DFT results

Task: estimate the r²SCAN+rVV10 result for KAcTe2 (R-3m).
Answer: electrons per atom (filled shells, K 3p) 6.0, band centre from the valence band top (filled shells, K 3p) -13.23 eV, electrons per atom (filled shells, Ac 6d) 1.8, electrons per atom (filled shells, Ac 5f) 0.4, band centre from the valence band top (filled shells, Ac 5f) -1.68 eV and electrons per atom (filled shells, Te 5s) 1.7

Q: What does r²SCAN+rVV10 with HSE06 band edges give for interstitial Ru in monoclinic As2Se3 (P21/c)?
A: The unpaired electrons (charge +2) is 0.00, the unpaired electrons (charge +1) is 1, the unpaired electrons (charge 0) is 0.00, the unpaired electrons (charge -1) is 1 and the unpaired electrons (charge -2) is 0.00.

Task: estimate the r²SCAN result for Gd$_4$Ni$_{13}$C$_4$ (Cmmm, orthorhombic).
Answer: mean Bader charge (Gd) 1.55 e, mean Bader charge (Ni) -0.18 e and mean Bader charge (C) -0.98 e

Task: estimate the r²SCAN+rVV10 result for Na$_4$SnTe$_4$ (P2$_1$2$_1$2$_1$, orthorhombic).
Answer: volume 32 Å³ per atom
In experiments on Na4SnTe4 (P212121), the volume is 32.46 Å³/atom (diffraction).

Task: estimate the r²SCAN+rVV10 result for Tl$_2$Hf(BO$_3$)$_2$ (R-3m, rhombohedral).
Answer: nearest neighbours (B–O) 1.37 Å, nearest neighbours (Hf–O) 2.07 Å and nearest neighbours (Tl–O) 2.87 Å

Task: estimate the HSE06+D3 result for CsCl$_3$ (Pnma, orthorhombic).
Answer: calculated band gap 4.2 eV

Q: What does r²SCAN+rVV10 give for cubic Laves phase LaPt$_2$?
A: The volume is 20 Å³ per atom.
Measurements on it find a volume of 19.63 Å³/atom (diffraction).

Task: estimate the r²SCAN+rVV10 result for Fm-3m NaBr(100) on R-3m NaYS2(10-14).
Answer: work of separation 0.697 J/m², shortest distance across 2.81 Å and interface dipole -0.209 eV

Task: estimate the r²SCAN result for Cu$_2$MgSnSSe$_3$ (Cm, monoclinic) (remark: without LO-TO splitting).
Answer: highest zone-center phonon frequency 333 cm⁻¹

Q: What does r²SCAN give for BaMg2V2O8 (R-3)?
A: The shear modulus is 47.3 GPa, the Young's modulus is 117 GPa, the Poisson ratio is 0.24, the density is 4.15 g/cm³, the hydrostatic bulk modulus is 64.3 GPa and the universal anisotropy index is 0.96.

Q: What does r²SCAN give for SrMgAl$_2$Ge$_2$ (P-3m1, trigonal)?
A: The shear modulus is 21.6 GPa, the Young's modulus is 56.8 GPa, the Poisson ratio is 0.31, the density is 3.99 g/cm³, the hydrostatic bulk modulus is 49.1 GPa and the universal anisotropy index is 6.1.

Task: estimate the TM result for MgAg$_2$TeSe$_4$ (Imma, orthorhombic) ((010) in-plane biaxial strain of +0.5%).
Answer: density of states within about 0.4 eV of the Fermi level 0.309 states/eV per atom

Task: estimate the BEEF-vdW result for Ti2SeS (Imma) (remark: doubtful: it relaxed to a cell whose proportions differ from the given one's by over 8%).
Answer: calculated band gap 0.0 eV

Task: estimate the r²SCAN result for Sc$_3$RuRh$_2$Si$_3$ (Amm2, orthorhombic).
Answer: elastic constant (C44) 99.8 GPa, elastic constant (C55) 111 GPa and elastic constant (C66) 110 GPa

Task: estimate the r²SCAN+rVV10 result for tin(100) on top of copper tantalum telluride (110) (remark: this method failed a lab check: work of separation).
Answer: work of separation 0.607 J/m²

Q: What does r²SCAN+U+rVV10 give for the (101) surface of Cs3CoBr5 (I4/mcm) (ending in half a plane of Br over Br and Cs)?
A: The filled surface states above valence top is 0.83 eV, the empty surface states below conduction bottom is 0.11 eV and the tensile surface stress averaged over directions is 0.1 N/m.

Task: estimate the r²SCAN result for TaMn$_2$Pt$_9$ (P4/mmm, tetragonal).
Answer: volume 15 Å³ per atom

Q: What does r²SCAN give for VCrPd$_6$ (P4/mmm, tetragonal)?
A: The log moment slope with log volume is 0.84 and the hydrostatic bulk modulus is 174 GPa.

Q: What does r²SCAN+rVV10 give for Zn$_7$(CN$_2$)$_6$(OH)F (Imm2, orthorhombic)?
A: The volume is 13 Å³ per atom.

Task: estimate the r²SCAN result for Ba$_2$Au$_2$In (P4/mbm, tetragonal).
Answer: resistivity times mean free path along worst axis 22.5 ×10⁻¹⁶ Ω m²

Task: estimate the r²SCAN result for Y$_4$PdPt$_3$ (Pmm2, orthorhombic).
Answer: interband ε2 (0.5 eV) 29, interband ε2 (0.75 eV) 32, interband ε2 (1 eV) 22, interband ε2 (1.25 eV) 20, interband ε2 (1.5 eV) 16 and interband ε2 (2 eV) 12

Q: What does r²SCAN+U give for Tl$_2$FeVF$_6$ (I4/mmm, tetragonal)?
A: The Neel temperature is 26 K, the mean field temperature is 37 K, the Curie Weiss temperature is 2.9 K, the magnon bandwidth is 8.5 meV, the fastest magnon speed is 1.5 km/s and the slowest magnon speed is 1.2 km/s.

Q: What does OFR2 give for H-phase Ti$_2$CS?
A: The volume is 12 Å³ per atom.
In the lab, it shows a volume of 12.49 Å³/atom (diffraction).

Q: What does HSE06 give for CsK3S2 (P-4m2)?
A: The calculated band gap is 2.9 eV.